{"compound": "MnRuNiAl", "space_group": "F-43m", "system": "+2.25% uniaxial strain along [001]", "method": "r2SCAN meta-GGA", "mean density of states in a window of roughly ±0.2 eV centred on E_F [states/eV per atom]": 0.401, "avg. Fermi velocity v_F [10⁵ m/s]": 1.999, "spin polarization ratio near the Fermi energy [%]": 74.92, "largest atomic spin magnetic moment [μB]": 3.502, "E_strained − E_unstrained [meV per atom]": 3.704, "uniaxial normal stress (compression negative) [GPa]": 4.023}
{"compound": "HfNb2Mo", "space_group": "Immm", "method": "DFT (PBEsol)", "lowest zone-center optical phonon frequency (negative if imaginary) [cm⁻¹]": 133.4, "electron-phonon coupling strength λ": 0.728, "electronic mean free path ℓ at 300 K [nm]": 4.120}
{"compound": "rhombohedral LuBiO3", "space_group": "R-3", "method": "DFT (PBEsol)", "theoretical energy gap [eV]": 2.38}
{"compound": "monoclinic FrKAuSb", "space_group": "P21/m", "method": "r2SCAN+rVV10", "electron effective mass m_n* (density of states) [m_0]": 0.45, "300 K effective density of conduction-band states N_C [cm^-3]": 7.6e+18, "energy separation to the next conduction band [eV]": 0.70, "m_h [m_0]": 1.2, "hole density-of-states effective mass [m_0]": 1.2, "effective density of states in the valence band at 300 K [cm^-3]": 3.4e+19}
{"compound": "CsBiSTe", "space_group": "R3m", "method": "vdW-DF3-opt2", "volume [Å3/atom]": 35.0}
{"compound": "rhombohedral ZnSe", "space_group": "R3m", "method": "r2SCAN meta-GGA", "electron effective mass m_n* (density of states) [m_0]": 0.13, "300 K effective density of conduction-band states N_C [cm^-3]": 1.2e+18, "energy separation to the next conduction band [eV]": 0.95, "m_h [m_0]": 0.87, "hole density-of-states effective mass [m_0]": 1.6, "effective density of states in the valence band at 300 K [cm^-3]": 4.9e+19, "measured": "ZnSe (zincblende, F-43m): hole mass 0.6 m_e (300 K)"}
{"compound": "cubic Ga3AlN4", "space_group": "P-43m", "system": "biaxial ε_∥ = +2.4%, (001) plane", "method": "MS-B86bl", "E_strained − E_unstrained [meV per atom]": 7.863, "average in-plane stress (tensile positive) [GPa]": 6.136}
{"compound": "LiLaPH", "space_group": "P4/nmm", "method": "r2SCAN meta-GGA", "in-plane electron effective mass m*_ab [m_0]": 0.24, "electron effective mass along c [m_0]": 9.7}
{"compound": "orthorhombic MgHf2O5", "space_group": "Cmcm", "system": "vacancy on the O sublattice (V_O), 8f site at (0, 0.05, 0.11)", "method": "DD-RSH-CAM", "remark": "further charges may be stable", "(2+/1+) level relative to the valence band maximum [eV]": 4.93, "(2+/1+) level's depth below the conduction band minimum [eV]": 3.13, "(1+/0) level relative to the valence band maximum [eV]": 5.56, "(1+/0) level's depth below the conduction band minimum [eV]": 2.50, "(0/1-) level relative to the valence band maximum [eV]": 7.15, "(0/1-) level's depth below the conduction band minimum [eV]": 0.91}
{"compound": "ZnAlVO4", "space_group": "Imma", "method": "r2SCAN+U", "hull distance [meV per atom]": 20, "density ρ [g/cm^3]": 4.89}
{"compound": "Y2ZnGe3", "space_group": "Pnma", "method": "r2SCAN meta-GGA", "number of 4d electrons per yttrium atom in filled states": 2.2, "Y 4d-band center vs. E_F (occupied states) [eV]": -2.82, "number of 3d electrons per zinc atom in filled states": 9.9, "Zn 3d-band center vs. E_F (occupied states) [eV]": -7.78, "number of 4s electrons per germanium atom in filled states": 1.4, "Ge 4s-band center vs. E_F (occupied states) [eV]": -8.94}
{"compound": "monoclinic Y(SeO3)F", "space_group": "P21/m", "method": "r2SCAN meta-GGA", "hull distance [meV per atom]": 11, "E_coh per atom [eV per atom]": 5.25, "density ρ [g/cm^3]": 3.88}
{"compound": "tetragonal HfCuSi2", "space_group": "P4/nmm", "method": "PBEsol with spin–orbit coupling", "TCR at 300 K [% per K]": 0.39, "77 K resistivity [μΩ cm]": 2.3, "resistivity of a 8 nm nanowire along the most favorable of the three axes at 300 K [μΩ cm]": 36, "current-weighted electron mean free path at 300 K [nm]": 8.2, "Drude lifetime τ_D at T = 300 K [fs]": 13, "Wiedemann–Franz electronic thermal conductivity at 300 K [W m⁻¹ K⁻¹]": 36}
{"compound": "rhombohedral ZnHg3S2Te2", "space_group": "R3m", "method": "Stillinger-Weber (force field)", "shear modulus (VRH average) [GPa]": 18.30, "polycrystalline Young's modulus (Hill) [GPa]": 49.40, "second-order elastic constant C11 [GPa]": 78.18, "second-order elastic constant C12 [GPa]": 42.37, "second-order elastic constant C13 [GPa]": 41.26, "second-order elastic constant C33 [GPa]": 88.08}
{"compound": "tetragonal Nb3Te2", "space_group": "I4/mmm", "system": "+1.5% [110] uniaxial strain, lateral dimensions fixed", "method": "r2SCAN+D3(BJ)", "mean nearest-neighbor separation [Å]": 2.873, "minimum first-shell distance around Nb [Å]": 2.869, "maximum first-shell bond length around niobium [Å]": 3.015}
{"compound": "rhombohedral TlCa3I8", "space_group": "R-3m", "method": "r2SCAN+rVV10", "volume [Å3/atom]": 40.4}
{"compound": "hexagonal Zr2Mo3Ir", "space_group": "P63/mmc", "method": "r2SCAN meta-GGA", "mean net atomic charge of Zr from Bader analysis [e]": 1.53, "mean net atomic charge of Mo from Bader analysis [e]": -0.35, "mean net atomic charge of Ir from Bader analysis [e]": -1.99}
{"compound": "spinel MgIn2O4", "method": "HSE06 hybrid DFT", "theoretical E_g (direct) [eV]": 3.54, "theoretical electronic band gap E_g with SOC included [eV]": 3.54}
{"compound": "monoclinic InGaSn3", "space_group": "P21/m", "method": "r2SCAN meta-GGA", "theoretical electronic band gap E_g with SOC included [eV]": 0.00}
{"compound": "amorphous Si2N2O", "system": "P on O's site, mean over sites, Fermi level at the valence band's top, against black P and O2 molecules", "method": "r2SCAN meta-GGA", "remark": "the same calculation in HSE06 failed its lab check in oxides; a learned potential made the glass", "ΔE_f (charge state +1) [eV]": 6.11, "ΔE_f (charge state 0) [eV]": 7.02, "ΔE_f (charge state -1) [eV]": 8.52}
{"compound": "(0 0 1) monoclinic Co2Ag2Cu surface", "space_group": "C2/m", "system": "d_slab = 11.0 Å", "method": "DFT (PBEsol)", "total magnetic moment per atom [μB/atom]": 0.69}
{"compound": "K2Ti4O9", "space_group": "C2/m", "method": "HSE06 hybrid DFT", "theoretical energy gap [eV]": 4.92, "measured": "band gap 3.54 eV (optical absorption edge)"}
{"compound": "triclinic CdMn16Cr7O32", "space_group": "P1", "method": "HSE06 hybrid DFT", "formation enthalpy [eV per atom]": -2.06}
{"compound": "(1 0 0) wurtzite-derived Zn2PN3 surface", "method": "r2SCAN+rVV10", "surface ionisation energy [eV]": 5.36}